Computed values

According to HSE06, AlV₄Te₈ (No. 216) has a computed band gap of 0.3 eV.
According to r²SCAN, EuMgPd (Pnma) has a computed band gap of 0.0 eV.
At the HSE06 level, Ca3PbH2 (Cmcm) shows a computed band gap of 0.5 eV.
According to HSE06, BaTiO3 (R-3) has a computed band gap of 5.3 eV. As measured, BaTiO3 (P4mm) has a band gap of 3.2 eV.
At the r²SCAN level, CuHg₂GaTe₄ (No. 8) shows a computed band gap of 0.0 eV.
According to LDA, Ge₉C (No. 160) (+1.6% uniaxial strain along [0001]) has a computed band gap of 0.0 eV.
According to HISS, Ba2Cu2Cd2Te5 (P-1) has a computed band gap of 1.8 eV.
According to HISS, ScNbO₄ (scandium niobate) (No. 12) (on the lattice of AlNbO4) has a computed band gap of 6.0 eV. Experimentally, unstrained ScNbO4 (monoclinic wolframite-type, P2/c) has a band gap of 4.8 eV (powder, UV-vis diffuse reflectance).